CsPbCO3H in P-6m2, no. 187, external pressure of 4.5 GPa by LDA => calculated E_g^dir 0.524 eV
silver antimony sulfide (AgSbS2) in Pnma, no. 62 by M06-SX => calculated E_g^dir 2.351 eV, median energy of optical transitions 4.792 eV; vs measured: AgSbS2 (miargyrite, monoclinic, Cc): band gap 1.72 eV (powder, diffuse reflectance spectroscopy)
SrLa2Te2F4 in I4/mmm, no. 139 by AM05 => calculated E_g^dir 0.559 eV
ScAg2InS4 (scandium silver indium sulfide) in P2/m, no. 10, fixed ScAg2BiS4 cell by HSE06 => calculated E_g^dir 0.996 eV, median energy of optical transitions 5.481 eV
Li-Nb-Fe-Sn compound LiNbFeSn in F-43m, no. 216, +1% (001) biaxial strain by r²SCANh => calculated E_g^dir 1.886 eV
double perovskite Cs2NaYbCl6 by HSE06 (remark: 4f levels left out) => calculated E_g^dir 6.781 eV
Ge3Se4O2 in P1, -2.4% biaxial strain in the (010) plane by HSE06 => calculated E_g^dir 2.453 eV
tellurium hexafluoride (TeF6) in Im-3m, no. 229, external pressure of 8 GPa by GLLB-SC => calculated E_g^dir 8.590 eV
Mg2CdZn3Se6 in P3m1 by r²SCAN0 => calculated E_g^dir 3.319 eV
BaSrTl2I6 (barium strontium thallium iodide) in R3, no. 146, uniaxially strained by +1.5% along [0001] by PBE0 => calculated E_g^dir 4.969 eV, median energy of optical transitions 7.392 eV
BaInTaO5 (barium indium tantalum oxide) in C2/c, no. 15, (010)-oriented surface, film 9.7 angstroms in thickness by HSE12s => calculated E_g^dir 2.756 eV
La3NbO7 (lanthanum niobium oxide) in Cmcm, no. 63, uniaxially strained by +1.6% along [010] by HSE06 => calculated E_g^dir 4.642 eV, E(ε) − E(0) 1.516 meV atom⁻¹, uniaxial stress (tension positive) 2.208 GPa
Hf2ZrSSe5 in Cm, no. 8, -2% (001) biaxial strain by DD-r²SCANH => calculated E_g^dir 2.006 eV
KGaH2 (potassium gallium hydride) in Cmcm, no. 63 by RS-DDH => calculated E_g^dir 2.150 eV
InGaSSe in P63mc, no. 186 by HSE06+D3(BJ) => calculated E_g^dir 1.551 eV
M'-type lutetium tantalate, +2.4% (100) biaxial strain by AM05 => calculated E_g^dir 4.341 eV
Al4NP3 in P-4m2, no. 115, fixed Ga4NP3 cell by evGW@r²SCAN => calculated E_g^dir 2.237 eV
Kr in Fm-3m, +2% biaxial strain in the (111) plane by SCAN => calculated E_g^dir 7.976 eV; vs measured: unstrained Kr (solid, Fm-3m): band gap 11.7 eV (20 K, optical absorption)
ScGa5N6 (scandium gallium nitride) in P3m1, no. 156 by PBEsol => calculated E_g^dir 2.021 eV
silver aluminium selenide (AgAlSe2) in P63/mmc, no. 194 by LDA => calculated E_g^dir 0.854 eV; vs measured: AgAlSe2 (I-42d): band gap 2.55 eV
Sn5Ge3O8 in P4mm, +2.4% biaxial strain in the (001) plane, other dimensions held by HSE06@PBE => calculated E_g^dir 1.998 eV
Y6ScInN8 (yttrium scandium indium nitride) in P2/m, no. 10 by SCAN => calculated E_g^dir 0.904 eV
BeSnAs2 (beryllium tin arsenide) in I-42d, no. 122, fixed BeSnP2 cell by sX-LDA => calculated E_g^dir 1.001 eV
BaSrZr2O6 (barium strontium zirconium oxide) in R3m, no. 160 by HSE06 => calculated E_g^dir 4.875 eV
Sn3GeS6Se2 in P3m1, no. 156 by optB86b-vdW => calculated E_g^dir 0.701 eV
SrZrO2S in P4mm, no. 99 by rSCAN => calculated E_g^dir 3.840 eV
Rb2TeO2F4 in I4/m, no. 87, uniaxially strained by -1.6% along [001] by HSE06 => calculated E_g^dir 5.329 eV
AlB3N3P in P-6m2, no. 187 by HSE06 => calculated E_g^dir 1.289 eV, median energy of optical transitions 6.776 eV
SrCaMg4O6 (strontium calcium magnesium oxide) in C2/m, no. 12 by AM05 => calculated E_g^dir 3.339 eV
Mg3Hg2ZnS6 (magnesium mercury zinc sulfide) in P3m1, no. 156 by DSH => calculated E_g^dir 2.169 eV
R-niobium(V) oxide, uniaxially strained by -2% along [001] by HISS => calculated E_g^dir 5.224 eV, E(ε) − E(0) 4.729 meV atom⁻¹, uniaxial stress (tension positive) -5.936 GPa; vs measured: unstrained Nb2O5 (orthorhombic, Pbam): band gap 3.5 eV
Hg2Zn3S4Se in R3m, no. 160 by TPSSh => calculated E_g^dir 0.497 eV